DFT results

## Nb3Au (Cmmm)
r2SCAN meta-GGA results
distance to the convex hull: 26 meV atom⁻¹
crystal binding energy relative to isolated atoms: 5.79 eV atom⁻¹
density of states at the Fermi level: 0.71 per eV per atom
band-structure Sommerfeld coefficient γ_band: 6.72 mJ/(mol K²)
density: 11.15 g cm⁻³
E_form (SOC): -0.126 eV atom⁻¹
measured: Nb3Au (A15, Pm-3n): Sommerfeld coefficient 22.84 mJ/(mol K²)

## CaF2-type nickel disilicide (NiSi2)
PBEsol+DMFT results
coefficient of the T-linear term in the electronic heat capacity: 2.085 mJ/(mol K²)

## ScTi2Al (Cmcm)
r2SCAN meta-GGA results
distance to the convex hull: 76 meV atom⁻¹
crystal binding energy relative to isolated atoms: 4.47 eV atom⁻¹
density of states at the Fermi level: 0.76 per eV per atom
band-structure Sommerfeld coefficient γ_band: 7.20 mJ/(mol K²)
density: 3.66 g cm⁻³

## Heusler Ni₂ZrGa (Fm3̄m, no. 225)
r2SCAN meta-GGA results
distance to the convex hull: 66 meV atom⁻¹
crystal binding energy relative to isolated atoms: 5.00 eV atom⁻¹
density of states at the Fermi level: 0.80 per eV per atom
band-structure Sommerfeld coefficient γ_band: 7.56 mJ/(mol K²)
density: 8.30 g cm⁻³
measured: Sommerfeld coefficient 17.32 mJ/(mol K²) (below 4 K, from the heat capacity, on a polycrystal)

## RuAsTe (P2₁/c, no. 14)
r2SCAN meta-GGA results
vibrational contribution to the entropy at 50 K: 5.7 J/(mol K)
vibrational contribution to the entropy at 100 K: 25.8 J/(mol K)
vibrational contribution to the entropy at 200 K: 63.9 J/(mol K)
vibrational contribution to the entropy at 298 K: 90.9 J/(mol K)
vibrational contribution to the entropy at 600 K: 141.3 J/(mol K)
vibrational contribution to the entropy at 1000 K: 179.1 J/(mol K)

## C₁₆H₆O₁₀Ti₂ (I4₁22, no. 98)
r2SCAN+rVV10 results
constant-volume heat capacity at 50 K: 58 J/(mol K)
constant-volume heat capacity at 100 K: 143 J/(mol K)
constant-volume heat capacity at 200 K: 275 J/(mol K)
constant-volume heat capacity at 298 K: 381 J/(mol K)
constant-volume heat capacity at 600 K: 595 J/(mol K)
constant-volume heat capacity at 1000 K: 717 J/(mol K)

## CaScRh (P4/nmm, no. 129)
r2SCAN meta-GGA results
distance to the convex hull: 115 meV atom⁻¹
crystal binding energy relative to isolated atoms: 4.45 eV atom⁻¹
density of states at the Fermi level: 0.45 per eV per atom
band-structure Sommerfeld coefficient γ_band: 3.18 mJ/(mol K²)
density: 4.40 g cm⁻³

## Nb₂Co₃Ga (P6₃/mmc, no. 194)
r2SCAN, harmonic, at constant volume results
molar heat capacity at constant volume at 298 K (harmonic, r²SCAN): 138.6 J/(mol K)

## Sr₂Bi (I4/mmm, no. 139)
r2SCAN+rVV10 results
heat capacity per unit mass at 300 K: 0.198 J g⁻¹ K⁻¹
Cel: 0.6 J/(mol K)

## melt-quenched amorphous Ge₂₇As₂₃Se₃₁S₁₉
r2SCAN+rVV10 results
remark: a learned potential made the glass
vibrational entropy at 300 K: 4.43 k_B per atom
ZPE: 31.9 meV atom⁻¹

## Hf₄SnS₈ (R3̄m, no. 166)
r2SCAN meta-GGA results
distance to the convex hull: 108 meV atom⁻¹
crystal binding energy relative to isolated atoms: 5.58 eV atom⁻¹
density of states at the Fermi level: 0.35 per eV per atom
band-structure Sommerfeld coefficient γ_band: 10.5 mJ/(mol K²)
density: 5.84 g cm⁻³
E_form (SOC): -1.552 eV atom⁻¹

## Rb₂SiAs₂ (Ibam, no. 72)
r2SCAN+rVV10 results
constant-volume heat capacity at 50 K: 58.0 J/(mol K)
constant-volume heat capacity at 100 K: 87.5 J/(mol K)
constant-volume heat capacity at 200 K: 109.5 J/(mol K)
constant-volume heat capacity at 298 K: 117.0 J/(mol K)
constant-volume heat capacity at 600 K: 122.5 J/(mol K)
constant-volume heat capacity at 1000 K: 124.0 J/(mol K)